| crystal | symmetry | theory | remark | ratio of bulk modulus to shear modulus | longitudinal speed of sound [km/s] | transverse sound velocity [km/s] | average speed of sound [km/s] | Θ$_D$ [K] | κ$_{ph}$,min [W/m-K] | expt. |
|---|---|---|---|---|---|---|---|---|---|---|
| AlBa$_2$FO$_3$ | P4/nmm | r2SCAN | - | 2.09 | 5.25 | 2.84 | 3.17 | 382 | 1.0 | - |
| Hf$_3$Sc$_2$Zr$_2$ | C2/m | r2SCAN | metallic, and in good metals electrons carry most of the heat | 1.69 | 4.34 | 2.49 | 2.77 | 290 | 0.64 | - |
| Bi$_3$NaO$_{10}$V$_2$ | P1 | r2SCAN | - | 1.69 | 3.51 | 2.02 | 2.25 | 271 | 0.69 | - |
| CaYMg4 | F-43m | r2SCAN | metallic, and in good metals electrons carry most of the heat | 1.54 | 5.53 | 3.26 | 3.61 | 359 | 0.75 | - |
| SZn$_2$Zr$_4$ | C2/m | r2SCAN | metallic, and in good metals electrons carry most of the heat | 2.41 | 5.31 | 2.74 | 3.07 | 340 | 0.83 | - |
| La4Y3S8 | C2/m | r2SCAN+rVV10 | metallic, and in good metals electrons carry most of the heat | 1.77 | 5.31 | 3.01 | 3.35 | 343 | 0.74 | - |
| MgSO$_3$·6H$_2$O | R3 | r2SCAN+rVV10 | - | 3.14 | 5.39 | 2.55 | 2.87 | 417 | 1.4 | - |
| CeK$_2$O$_{15}$Si$_6$ | C2/c | r2SCAN | - | 2.34 | 4.84 | 2.52 | 2.82 | 348 | 0.94 | - |
| MnHfO3 | R-3 | r2SCAN+U | - | 2.76 | 5.58 | 2.76 | 3.09 | 400 | 1.2 | - |
| GaCr(BO3)2 | R-3 | r2SCAN+U | - | 1.75 | 9.06 | 5.15 | 5.73 | 832 | 2.6 | - |
| AsLiYb | Pnma | r2SCAN | - | 1.27 | 3.69 | 2.28 | 2.52 | 277 | 0.63 | - |
| Ga$_2$In$_2$Mg$_3$ | P$\bar{1}$ | r2SCAN | metallic, and in good metals electrons carry most of the heat | 2.80 | 3.74 | 1.84 | 2.07 | 221 | 0.53 | - |
| ZrTi3 | Cmcm | r2SCAN | metallic, and in good metals electrons carry most of the heat | 2.37 | 5.72 | 2.97 | 3.32 | 371 | 0.91 | - |
| S$_8$ScTi$_4$ | R$\bar{3}$m | r2SCAN | metallic, and in good metals electrons carry most of the heat | 1.41 | 6.38 | 3.85 | 4.26 | 476 | 1.1 | - |
| Pt$_6$SbSc | P4/mmm | r2SCAN | metallic, and in good metals electrons carry most of the heat | 3.37 | 4.17 | 1.92 | 2.17 | 255 | 0.70 | - |
| PRhZr | Pnma | r2SCAN | metallic, and in good metals electrons carry most of the heat | 1.93 | 6.60 | 3.65 | 4.07 | 488 | 1.3 | - |
| Cr$_4$CuSe$_8$V | F$\bar{4}$3m | r2SCAN | - | 2.45 | 4.74 | 2.44 | 2.73 | 296 | 0.71 | - |
| Y2ZnGa9 | P4/mmm | r2SCAN | metallic, and in good metals electrons carry most of the heat | 2.13 | 4.16 | 2.24 | 2.50 | 281 | 0.69 | - |
| Rh$_4$Sc$_5$Zn | P4/mmm | r2SCAN | metallic, and in good metals electrons carry most of the heat | 2.13 | 5.54 | 2.98 | 3.32 | 385 | 0.97 | - |
| Y4NiRu3 | I4/mmm | r2SCAN | metallic, and in good metals electrons carry most of the heat | 2.23 | 4.77 | 2.53 | 2.83 | 313 | 0.76 | - |
| AlCa$_2$Ge$_4$Zn$_3$ | P$\bar{4}$m2 | r2SCAN | metallic, and in good metals electrons carry most of the heat | 2.50 | 4.53 | 2.32 | 2.60 | 287 | 0.70 | - |
| La$_3$PTe$_2$ | P$\bar{3}$m1 | r2SCAN+rVV10 | metallic, and in good metals electrons carry most of the heat | 1.89 | 4.25 | 2.37 | 2.64 | 248 | 0.50 | - |
| Ba$_3$GeN | C2/m | r2SCAN+rVV10 | - | 3.24 | 2.72 | 1.27 | 1.43 | 133 | 0.28 | - |
| Rb$_2$Se$_5$ | P2$_1$2$_1$2$_1$ | r2SCAN+rVV10 | - | 1.89 | 2.52 | 1.40 | 1.56 | 148 | 0.30 | - |
| Sb2Te3 | C2/m | r2SCAN+rVV10 | - | 2.10 | 2.39 | 1.29 | 1.44 | 133 | 0.27 | Sb2Te3 (R-3m): longitudinal speed of sound = 2.95 km/s (polycrystal, 300 K, resonant ultrasound), transverse speed of sound = 1.75 km/s (polycrystal, 300 K, resonant ultrasound), mean speed of sound = 1.85 km/s (powder, 20 K, Debye average from the Debye level in nuclear inelastic scattering), Debye temperature = 160 K (approximate value) |
| C$_{11}$H$_9$N$_5$S | P$\bar{1}$ | r2SCAN+rVV10 | - | 2.11 | 4.06 | 2.19 | 2.44 | 331 | 0.97 | - |
| Bi$_{14}$Mo$_5$O$_{36}$ | C2 | r2SCAN | - | 2.20 | 3.85 | 2.05 | 2.29 | 276 | 0.72 | - |
| ScHfAu4 | C2/m | r2SCAN | metallic, and in good metals electrons carry most of the heat | 2.39 | 3.94 | 2.04 | 2.28 | 258 | 0.64 | - |
| La$_3$Pd$_5$ | P$\bar{6}$2m | r2SCAN | metallic, and in good metals electrons carry most of the heat | 3.56 | 3.76 | 1.70 | 1.92 | 202 | 0.50 | - |
| PrOs4As12 | Im-3 | r2SCAN | metallic, and in good metals electrons carry most of the heat | 1.62 | 5.27 | 3.07 | 3.41 | 383 | 0.91 | Debye temperature = 260 K (skutterudite, single crystal, calorimetric, from fit above 10 K, specific heat) |
| AgInO$_4$Pt | Imma | r2SCAN | - | 3.74 | 4.69 | 2.08 | 2.35 | 294 | 0.87 | - |
| CoCuPtTi | Pmmm | r2SCAN | metallic, and in good metals electrons carry most of the heat | 1.90 | 5.06 | 2.81 | 3.13 | 396 | 1.1 | - |